DFT results

Pb4Se2STe in Cmmm by DFT-LDA -> volume 27.5 Å³/atom
UP2O7 in Pna21 by r2SCAN+U -> volume 13.2 Å³/atom [experiment: volume 13.00 Å³/atom (diffraction)]
fluorite-type platinum dialuminide, uniaxially strained by -3.6% along [001] by LAK -> volume 17.2 Å³/atom [experiment: unstrained PtAl2 (Fm-3m): volume 17.20 Å³/atom (diffraction)]
Pt2RhS6 in C2/m, no. 12 by r2SCAN+rVV10 -> volume 18.9 Å³/atom
CoCuPd8 in Cmmm, no. 65 by r²SCAN -> volume 14.3 Å³/atom
C36H16N4O2 in P-1, no. 2 by r2SCAN+rVV10 -> volume 9.3 Å³/atom
BaMgAu2V2O8 in P-3, no. 147 by B1WC -> volume 13.4 Å³/atom
NaCuTe2Se4 in I-42m by r2SCAN+rVV10 -> volume 26.2 Å³/atom
Ni4Al3Ge in Im-3m, no. 229 by r²SCAN -> volume 11.8 Å³/atom
Rb3AuAt2 in Immm, no. 71 by r2SCAN+rVV10 -> volume 48.2 Å³/atom
Cs2SeBr2Cl4 in I4/mmm, no. 139 by r2SCAN+rVV10 -> volume 31.0 Å³/atom
Cd3Hg2STe4 in R3m, no. 160 by r²SCAN -> volume 33.3 Å³/atom
MnS5F in C2 by rev-vdW-DF2 -> volume 19.5 Å³/atom
Au3InGe in P21/m, no. 11 by r²SCAN -> volume 20.3 Å³/atom
CuInZrTe3 in Pnma by r2SCAN+rVV10 -> volume 28.0 Å³/atom
Zn2Ga2O5 in R3m, no. 160 by HSE -> volume 10.9 Å³/atom
Al2CS in P-4m2, no. 115, at a pressure of 6 GPa by SCAN -> volume 14.5 Å³/atom
MgCu2O3 in Pmmn by GGA-PBEsol -> volume 9.9 Å³/atom [experiment: volume 9.94 Å³/atom (diffraction)]
PtAsS in Pca21, no. 29 by r²SCAN -> volume 18.0 Å³/atom
chalcopyrite zinc silicon diarsenide by r2SCAN+rVV10 -> volume 21.2 Å³/atom
zirconium silicon sulfide in P4/nmm, no. 129, -2% biaxial strain parallel to (110) by r²SCAN -> volume 16.6 Å³/atom [experiment: unstrained ZrSiS (P4/nmm): volume 16.86 Å³/atom (diffraction)]
Ba2Zn4BiP3 in C222, no. 21 by HSE -> volume 22.6 Å³/atom
InMnGaF6 in P312, +1.5% biaxial strain in the (0001) plane by r2SCAN+rVV10 -> volume 16.2 Å³/atom
Ti5In in P-62m, no. 189 by r²SCAN -> volume 17.9 Å³/atom
LaScPd4 in Cmcm by r²SCAN -> volume 19.1 Å³/atom
Nb3V2Mn7 in R3m, no. 160 by r²SCAN -> volume 14.0 Å³/atom
K2CdPbO4 in P2/m, no. 10 by r²SCAN -> volume 15.4 Å³/atom
Na5WO4N in Cmc21, no. 36 by r2SCAN+rVV10 -> volume 13.4 Å³/atom
Mn7Ni in Pmmm, no. 47 by MEAM (force field) -> volume 12.3 Å³/atom
LaRu3Si2 in P6/mmm, no. 191 by r²SCAN -> volume 16.7 Å³/atom [experiment: LaRu3Si2 (P63/m): volume 16.55 Å³/atom (diffraction)]
Nb2Rh in Fmmm, no. 69 by TM -> volume 16.4 Å³/atom
LaGaAsBi in C2221, no. 20, at a pressure of 1 GPa by PET-OMat-S (machine-learned potential) -> volume 26.6 Å³/atom